1. Be3SrO4 [P-62c]: r2SCAN+rVV10 average volume per atom 10.1 Å³/atom [experiment: volume 10.21 Å³/atom (diffraction)]
2. Ca3Zn4Ga2 [C2/m]: r2SCAN shear modulus 35.1 GPa, Young modulus 84.6 GPa, Poisson's ratio 0.20, mass density 4.55 g/cc, K 43.1 GPa, universal anisotropy index A^U 1.1
3. Ti2Hf3Se9Te [P3m1], neutral vacancy on the Ti sublattice (next to 6 Se), 45-atom simulation cell: rVV10 N(E) within ~0.4 eV of EF 0.265 states/eV per atom
4. Al2InAs3 (010) surface [Cc], film thickness 18.5 Å: HSE06 surface ionization potential 5.61 eV
5. CuAgLiBr4 [Imma]: r2SCAN+rVV10 hole mass along the b-axis 1.5 mₑ, a-axis hole effective mass 11 mₑ, effective mass of holes in the c direction 13 mₑ
6. Ca3(BO3)P [P63/mmc], at 300 K: r2SCAN frequency ω at which the normalized cumulative κL of 100 nm grains reaches 50% 98 cm⁻¹, frequency ω at which the normalized cumulative κL of 100 nm grains reaches 90% 226 cm⁻¹
7. LiNbO3-type zinc metatitanate, Cd-for-Zn substitution, 1/8 substitution: HSE06 (remark: doubtful: it includes the strain energy of another functional's geometry) substitution energy E_sub 1.07 eV
8. Pd12La2P7 [P-3]: r2SCAN hyperbolic window width 0.00 eV, mean interband ε″ (800–2500 nm) 35
9. TaTlSe3 (010) surface [Pnma], film thickness 7.2 Å: HSE06 CBM depth below vacuum 3.71 eV
10. rubidium strontium phosphate (RbSrPO4) [Pnma], negative charge carriers (e⁻): HSE06+SOC thermoelectric power (TEP) at 600 K with doping of 1e+18 per cubic centimetre -478 μV/K, thermoelectric power (TEP) at 600 K with doping of 1e+19 per cubic centimetre -282 μV/K, thermoelectric power (TEP) at 600 K with doping of 1e+20 per cubic centimetre -112 μV/K
11. TiV8 [P-3m1]: PBEsol mass density 6.31 g/cc, E_hull (compound itself excluded from the hull) 34 meV/atom, DOS at the Fermi level 1.77 per eV per atom
12. WBa2O3F4 [Cc], La-for-Ba substitution, site at 0 0.12 0, multiplicity 4, Wyckoff letter a: r2SCAN with HSE06 band edges (remark: further charges may be stable) number of singly occupied orbitals in the +1 charge state 0.00, number of singly occupied orbitals in the 0 charge state 1
13. ordered Hf0.25Zr0.75O2 [I-42m], Cl-for-O substitution, 8i, frac. coords. 0.25 0.25 0.85, growth conditions minimizing the defect's E_form: r2SCAN with HSE06 band edges formation energy ΔEf with the Fermi level at the center of the bandgap 1.29 eV
14. tantalum dioxide (TaO2) [P2_1/c], (001) face, film thickness 5.1 Å: r2SCAN surface ionization potential 4.88 eV
15. CsPrW2O8 [C2/c]: r2SCAN (remark: 4f levels left out) energy above hull (E_hull) 0.0 meV/atom, mass density 7.32 g/cc, energy of formation including the spin-orbit interaction -2.714 eV/atom
16. IGZO (InGaZnO4) [P2/m], complex formed by a vacancy on the Zn sublattice and a Mg-for-Zn substitution, long-range-ordered alloy: r2SCAN (remark: the host may rearrange around Mg_Zn–v_Zn(+1); a lower state of Mg_Zn–v_Zn(+1) may be missing; the host may rearrange around Mg_Zn–v_Zn(0)) metastable (0/+1) level relative to the valence band maximum 0.13 eV